Computed values

Compound & Symmetry & Method & Result & experimental value \\
\hline
MoMnSe4 & P-6m2 & r²SCAN+rVV10 shifted to the HSE06 gap & refractive index at long wavelengths 3.64; electronic permittivity 13.2; refractive index at 589 nm 4.27; birefringence at long wavelengths 0.553; birefringence at 589 nm 1.016; onset of direct absorption at 1 per μm 1.43 eV & - \\
AlScMgO4 & Imma & r²SCAN shifted to the HSE06 gap & refractive index at long wavelengths 1.80; electronic permittivity 3.22; refractive index at 589 nm 1.82; birefringence at long wavelengths 0.028; birefringence at 589 nm 0.030; Abbe number 53 & AlScMgO4 (YbFe2O4 type, R-3m): refractive index 1.7726 (single crystal, at 589 nm, along c, variable angle spectroscopic ellipsometry) \\
Bi2SbS4I & C2/m & r²SCAN shifted to the HSE06 gap+SOC & refractive index at long wavelengths 3.92; electronic permittivity 15.4; refractive index at 589 nm 4.21; birefringence at long wavelengths 0.597; birefringence at 589 nm 0.715; onset of direct absorption at 1 per μm 0.88 eV & - \\
KAcC2N4 & I422 & r²SCAN shifted to the HSE06 gap & refractive index at long wavelengths 1.97; electronic permittivity 3.88; refractive index at 589 nm 2.01; birefringence at long wavelengths 0.270; birefringence at 589 nm 0.297; Abbe number 31 & - \\